Simulation summary

Crystal  Space group  System  Method  Remark  Result  experiment
orthorhombic BaSbO2Cl  No. 63  point defect Te_Sb, growth conditions giving the lowest defect formation energy  r²SCAN with HSE06 band edges  further charges may be stable  defect formation energy at the valence band maximum (q = +1) -0.87 eV; defect formation energy at the valence band maximum (q = 0) 1.83 eV; defect formation energy at the valence band maximum (q = -1) 4.57 eV; defect formation energy at the valence band maximum (q = -2) 7.93 eV; defect formation energy at the valence band maximum (q = -3) 11.05 eV  -
orthorhombic Fe3Hf2Si4  No. 64  -  r²SCAN + spin-orbit coupling  -  spin part of the magnetisation 0.39 T  -
α-SnWO4  -  -  DFT-PBEsol  -  lattice parameter a 5.590 Å; unit cell dimension b 11.73 Å; length of lattice vector c 4.988 Å; mass density 7.446 g/cm³; average distance from each atom to its closest neighbor 1.908 Å  a = 5.627, b = 11.649, c = 4.997 Å (diffraction, on the paper's own axes)
Sn3NbGa2N2  P3m1  -  DFT-HSE06  -  average volume per atom 19.4 A^3/atom  -
cubic Cu3Ta  No. 225  -  DFT-r2SCAN  -  K0 193 GPa  -
orthorhombic CrMgLiO4  No. 63  -  r²SCAN+U  -  closest Cr–O contact distance 1.66 Å; closest Li–O contact distance 1.93 Å; closest Mg–O contact distance 2.09 Å  -
spinel tricobalt tetraselenide  -  -  DFT-r2SCAN  -  Co RMS displacement per axis at 0 K 0.039 Å; Se RMS displacement per axis at 0 K 0.037 Å  -
orthorhombic Ga8Ir3Er3  No. 71  -  DFT-r2SCAN  -  single-crystal elastic constant C44 61.0 GPa; single-crystal elastic constant C55 83.2 GPa; single-crystal elastic constant C66 51.2 GPa  -
cubic Ga2Co21B6  No. 225  -  DFT-r2SCAN  metallic, and in good metals electrons carry most of the heat  B/G ratio 2.70; speed of longitudinal sound waves 6.46 km s⁻¹; sound velocity vT (shear mode) 3.22 km s⁻¹; average sound velocity 3.61 km s⁻¹; Debye temperature (ΘD) 504 K; κ_min 1.6 W/(m K)  -
hexagonal Al3Fe2La  No. 191  -  DFT-r2SCAN  -  DOS at the Fermi level 0.59 per eV per atom  -
Sc2Ir5BeB2  P4/mbm  (210) surface  DFT-r2SCAN  -  specific surface energy 2.60 J/m2  -
CaC2-type barium peroxide  -  Ba diffusion via vacancies, ion charge: 2, path: the easiest  r²SCAN on a learned potential's paths  -  activation energy for migration 1.24 eV  -
V2Ru5Ir  Cm  -  DFT-r2SCAN  -  average Bader volume of V 9.2 Å³; average Bader volume of Ru 14.7 Å³; average Bader volume of Ir 16.2 Å³  -
monoclinic ordered Rb0.5Li0.5Cl  No. 15  -  PBE0  -  calculated smallest direct band-gap energy Eg,dir 6.96 eV; mass density 2.40 g/cm³; decomposition energy (negative if stable) 12 meV/atom  -
cubic ordered ZnSe0.25S0.75  No. 215  (110) facet, top layer Zn2SeS, then Zn2S2, from the bulk band edges  DFT-r2SCAN  -  E_vac − E_VBM 6.25 eV  -
monoclinic Mo2Pr2C3  No. 14  -  DFT-r2SCAN  -  single-crystal elastic constant C44 73.1 GPa; single-crystal elastic constant C55 52.5 GPa; single-crystal elastic constant C66 80.2 GPa; single-crystal elastic constant C15 -7.3 GPa; single-crystal elastic constant C25 6.1 GPa; single-crystal elastic constant C35 25.8 GPa  -
Ta4V3Rh  P4/mmm  -  DFT-r2SCAN  -  closest Ta–V contact distance 2.71 Å; closest Ta–Rh contact distance 2.74 Å  -
Hf2PdSi2  Immm  -  DFT-HSE06  -  calculated band gap 0.00 eV  -
orthorhombic GaIr2YB  No. 63  -  DFT-r2SCAN  -  intraband plasma frequency 3.61 eV; r.m.s. Fermi speed 4.73 ×10⁵ m/s; bulk resistivity × electron mean free path 19.1 ×10⁻¹⁶ Ω m²; plasma frequency along the direction where it is lowest 2.92 eV; maximum Drude plasma frequency 4.02 eV; resistivity × MFP along the best axis 14.8 ×10⁻¹⁶ Ω m²  -
orthorhombic AlVSc  No. 74  -  DFT-r2SCAN  -  Neel temperature 1280 K; mean-field transition temperature TMF 1740 K; Curie–Weiss temperature -399 K; magnon bandwidth 467 meV; speed of the fastest magnons 97 km s⁻¹  -
double perovskite WCoCa2O6  -  -  r²SCAN+U  -  average volume per atom 11.7 A^3/atom  volume = 11.67 Å³/atom (diffraction)
trigonal PuLi2Br6  No. 162  -  r²SCAN+rVV10  -  Nv at 300 K 4e+19 per cm³; valence-band separation Ev1 − Ev2 within the VBM spin channel 0.23 eV; energy offset to the valence-band maximum of the other spin channel 0.48 eV  -
rhombohedral trinickel tetraselenide  No. 166  -  r²SCAN+rVV10  -  magnetic moment per atom 0.00 μ_B/atom  -
monoclinic CuZn2La2  No. 12  -  PET-MAD-S 1.6 (machine-learned potential)  doubtful: it relaxed to a cell whose proportions differ from the given one's by over 8%  average volume per atom 23.2 A^3/atom  -
orthorhombic InNi3As  No. 57  -  DFT-r2SCAN  -  bare Drude plasma energy 3.31 eV; smallest principal Drude plasma energy ħω_p 2.43 eV; lowest bulk plasmon energy 16.41 eV; LSPR quality factor −ε′/ε″ (λ = 633 nm) 0.22; solar-weighted absorptance of an optically thick sample 42 %; T_vis of a 10 nm film 33 %  -
tetragonal SmKO2  No. 141  -  r²SCAN+rVV10  4f moments left out  magnetic moment per atom 0.00 μ_B/atom  -
hexagonal Pt6ZrSi4  No. 187  -  DFT-r2SCAN  without LO-TO splitting  ω_max(Γ) 449 cm^-1  -
orthorhombic SrHBr3  No. 33  -  r²SCAN+rVV10  -  H 1s orbital occupancy per atom 0.6; band center ε_1s − E_VBM of occupied H states -5.21 eV; Br 4p orbital occupancy per atom 5.6; band center ε_4p − E_VBM of occupied Br states -1.41 eV  -
orthorhombic Tl5Lu3  No. 63  -  DFT-r2SCAN  -  PDOS(EF) of lutetium 5d orbitals per eV per atom of Lu 0.66; PDOS(EF) of lutetium 4f orbitals per eV per atom of Lu 0.001; PDOS(EF) of thallium 6s orbitals per eV per atom of Tl 0.045; PDOS(EF) of thallium 6p orbitals per eV per atom of Tl 0.27  -
cubic ZnAuPdSc  No. 216  -  DFT-PBEsol  -  mean density of states in a window of roughly ±0.4 eV centred on EF 0.477 states/eV per atom  -
trigonal Ni2ZnSe3  No. 164  -  DFT-r2SCAN  -  closest Ni–Se contact distance 2.31 Å; closest Zn–Ni contact distance 2.64 Å  -
monoclinic Tl2SbSe3  No. 12  -  r²SCAN+rVV10  -  magnitude of the Sb quadrupole coupling constant 10.5 MHz; highest zero-field quadrupole resonance frequency of the Sb nuclei 3.15 MHz  -